Computed values

When Mg<sub>2</sub>B<sub>2</sub>O<sub>5</sub> (P2<sub>1</sub>/c, no. 14) is calculated with a hybrid's calculation of manganese's light (HSE06 ΔSCF on r2SCAN+U's structure, scaled to measurement), the energy of Mn²⁺'s emission is 1.94 eV.
We ran a hybrid's calculation of manganese's light (HSE06 ΔSCF on r2SCAN+U's structure, scaled to measurement) on CaBiOBr2F (P4/nmm) and found that its energy of Mn²⁺'s emission is 2.14 eV.